First-principles data

We ran r2SCAN+U on CaFe$_{2}$(HPO$_{4}$)(PO$_{4}$)$_{2}$ (space group P2$_{1}$/c) and found that its net magnetic moment is 0.00 μB/atom.

We ran BLYP on orthorhombic heptachromium tricarbide and found that its net magnetic moment is 0.00 μB/atom.

When the Pd-Pt-Zn compound Pd$_{6}$PtZn$_{2}$ (space group P4$_{2}$/mnm) is calculated with r2SCAN meta-GGA (remark: the magnetic order is undecided), the net magnetic moment is 0.07 μB/atom.

When the La-Ti-Al compound LaTi$_{2}$Al$_{20}$ (space group Fd$\bar{3}$m) is calculated with PBE0, the net magnetic moment is 0.00 μB/atom.

When the Hf-Mn-Co compound Hf$_{8}$MnCo$_{2}$ (space group C2/m) is calculated with r2SCAN meta-GGA, the net magnetic moment is 0.00 μB/atom.

When C14H12MnN2O6 (space group P21/c) is calculated with r2SCAN+rVV10, the net magnetic moment is 0.00 μB/atom.

We ran r2SCAN meta-GGA on TiTa14Ru (space group Cmmm) and found that its net magnetic moment is 0.06 μB/atom.

When C$_{26}$H$_{26}$Cu$_{2}$N$_{8}$O$_{8}$ (space group P$\bar{1}$) is calculated with r2SCAN+rVV10, the net magnetic moment is 0.01 μB/atom.

When alpha-cesium fluorosulfite (space group Pnma) is calculated with r2SCAN meta-GGA, the net magnetic moment is 0.00 μB/atom.

When thallium silver molybdenum chloride (TlAg$_{2}$MoCl$_{6}$) (space group R$\bar{3}$) is calculated with r2SCAN+U+rVV10, the net magnetic moment is 0.00 μB/atom.

We ran PBE0 on C15 NbCo2 (space group Fd-3m) (remark: in its own antiferromagnetic order) and found that its net magnetic moment is 0.00 μB/atom.

We ran r2SCAN meta-GGA on potassium iron iridium phosphide (KFeIrP$_{2}$) (space group I$\bar{4}$m2) and found that its net magnetic moment is 0.00 μB/atom.

When Ca2NiIr3Sn4 (space group P-4m2) is calculated with r2SCAN meta-GGA, the net magnetic moment is 0.05 μB/atom.

When CsSrAsTe$_{3}$ (space group P2$_{1}$/c) is calculated with r2SCAN+rVV10, the net magnetic moment is 0.00 μB/atom.

When CrHfN2 (space group I41/amd) is calculated with r2SCAN meta-GGA, the net magnetic moment is 0.72 μB/atom.

We ran r2SCAN+U on Lu2V2O7 (space group P1) and found that its net magnetic moment is 0.18 μB/atom. When Lu2V2O7 (Fd-3m) is measured, the net moment is 0.176 μB/atom (at 5 K, by magnetisation measurements, on a polycrystal).

We ran r2SCAN+rVV10 on Mn2Pd5Sn (space group Pbam) and found that its net magnetic moment is 0.00 μB/atom.

When silver nickel ruthenium oxide (AgNi$_{2}$RuO$_{6}$) (space group R3) is calculated with r2SCAN+U, the net magnetic moment is 0.10 μB/atom.

When Sc2IrO5 (space group Cmcm) is calculated with r2SCAN meta-GGA (remark: the magnetic order is undecided), the net magnetic moment is 0.06 μB/atom.

We ran r2SCAN meta-GGA on molybdenum aluminum carbide (MoAl$_{15}$C$_{8}$) (space group P3m1) and found that its net magnetic moment is 0.00 μB/atom.

We ran r2SCAN meta-GGA on scandium cobalt selenide (Sc$_{6}$CoSe$_{2}$) (space group P$\bar{6}$2m) and found that its net magnetic moment is 0.00 μB/atom.

We ran PBEsol+SOC on BaMnSn (space group P4/nmm) and found that its net magnetic moment is 0.00 μB/atom.

When Na3Ac2NpTe6 (space group C2/m) is calculated with r2SCAN+rVV10, the net magnetic moment is 0.00 μB/atom.

We ran HSE06 hybrid DFT on thallium pyrovanadate (space group P$\bar{3}$m1) and found that its net magnetic moment is 0.00 μB/atom.